DFT results

Compound, Space group, measured, Method, V/N [Å³ per atom]
TaN, P-62m, volume 11.34 Å³/atom (diffraction), MACE-MPA-0 (machine-learned potential), 11.2